DFT results

[r2SCAN+U+rVV10] trigonal As1 I6 Mn1 Tl1 (P312, #149): computed smallest direct band-gap energy E_g,dir = 1.97 eV, bandgap calculated with spin–orbit coupling (SOC) = 1.68 eV
[DFT-HSE06] triclinic divanadium pentoxide (V2O5) (P1, #1): computed smallest direct band-gap energy E_g,dir = 2.69 eV [experimental value: V2O5 (Pmmn): smallest direct gap = 2.3 eV (powder, diffuse reflectance)]
[DFT-HSE06] orthorhombic Bi2 S4 Sn1 (Pnma, #62): computed smallest direct band-gap energy E_g,dir = 1.13 eV, bandgap calculated with spin–orbit coupling (SOC) = 0.68 eV, computed direct band gap with SOC = 0.75 eV [experimental value: Bi2 S4 Sn1 (hexagonal): band gap = 0.54 eV]
[DFT-HSE06] monoclinic C12H9CoO4 (C2/c, #15): computed smallest direct band-gap energy E_g,dir = 4.10 eV, bandgap calculated with spin–orbit coupling (SOC) = 4.09 eV
[DFT-HSE06] trigonal Ba3 O9 Pa1 Ru2 (P-3m1, #164): computed smallest direct band-gap energy E_g,dir = 0.91 eV
[DFT-HSE06] cubic Hf1 O8 Sr6 (Fm-3m, #225): computed smallest direct band-gap energy E_g,dir = 5.12 eV, bandgap calculated with spin–orbit coupling (SOC) = 5.08 eV
[r2SCAN+U+rVV10] Rb3AgCo2Cl8 (P-3m1): computed smallest direct band-gap energy E_g,dir = 2.87 eV
[r2SCAN+U+rVV10] triclinic titanous chloride (TiCl3) (P-1, #2): computed smallest direct band-gap energy E_g,dir = 1.74 eV